r2SCAN+U gives the beryllium cobalt fluoride BeCoF4 in Cmcm a density of 3.62 g cm⁻³ and a ΔE vs. competing phases of 34 meV per atom. HSEsol predicts that Ru4GeSi3 in R3 has a calculated energy band gap of 0.72 eV. Experiment gives MoCaO3 (Pnma) a formation enthalpy of -299.4 kcal/mol (298 K). r2SCAN+U predicts that orthorhombic MoCaO3 has a formation energy of -2.64 eV/atom. DFT-r2SCAN predicts that the Li-Sm-Zn compound Li10Sm2Zn3 in I4/mmm has a density of 2.97 g cm⁻³, a ΔE vs. competing phases of 33 meV per atom and a DOS at the Fermi level of 0.53 per eV per atom. DFT-r2SCAN gives Ta2B3Se in P-3m1 a spin polarization P of the electric current (P < 0 for minority spin) of 0.0 %, a smallest principal value of the plasma frequency tensor of 1.21 eV, a largest plasma energy ħω_p along any direction of 4.68 eV, a bulk resistivity times mean free path, ρ0λ of 17.4 10⁻¹⁶ Ω m², a minimum ρλ over the transport axes of 12.2 10⁻¹⁶ Ω m² and a resistivity times electron mean free path along the axis where the product is largest of 115.9 10⁻¹⁶ Ω m². Measurements on PtSb (P63/mmc) find a band gap of 0 eV (B8_1, a metal, no gap). AM05 gives NiAs-type PtSb a calculated energy band gap of 0.00 eV. rev-vdW-DF2 gives an ultrathin sheet of ordered GeSe0.5Te0.5 in Pmc21 (layer count 3) (remark: doubtful: the cells may differ in a second way, such as a distortion that only some of them made, so their differences needn't come from the stated change) a cleavage energy Ecl of 0.42 J m-2. DFT-r2SCAN predicts that thallium hexafluorogermanate in Fm-3m has a formation energy of -2.46 eV/atom. DFT-PBE predicts that the beryllium aluminum carbide BeAl2C2 in R-3m has a density of 2.82 g cm⁻³, a ΔE vs. competing phases of 39 meV per atom and a cohesive energy of the solid of 5.36 eV/atom. r2SCAN+D4 gives Zr2ScO5Br in P21/m a net spin moment of 0.00 μ_B/atom. In the lab, ScNi (Pm-3m) shows a formation enthalpy of -89.3 kJ/mol, or -0.463 eV per atom (by direct synthesis calorimetry). DFT-r2SCAN predicts that the Sc-Ni compound ScNi in Pm-3m has a formation energy of -0.47 eV/atom. DFT-r2SCAN predicts that the titanium palladium silicide Ti3Pd2Si3 in Cmcm has a formation energy of -0.78 eV/atom. DFT-PBEsol gives Li2CP2 in I4/mmm an elastic stiffness c11 of 35.37 GPa, an elastic stiffness c12 of 12.41 GPa, an elastic stiffness c13 of 18.61 GPa, an elastic stiffness c33 of 24.44 GPa and an elastic stiffness c44 of -0.36 GPa. DFT-r2SCAN predicts that the Hf-Ir compound Hf3Ir in I-42m has a formation energy of -0.58 eV/atom. PBE+D3(BJ) predicts that an ultrathin sheet of SbTaSe4 in Cm (1-layer-thick film) has a cleavage energy Ecl of 0.45 J m-2. DFT-r2SCAN gives Co4NiPt in P21/m a density of 11.72 g cm⁻³, a ΔE vs. competing phases of 20 meV per atom and a DOS at the Fermi level of 0.56 per eV per atom.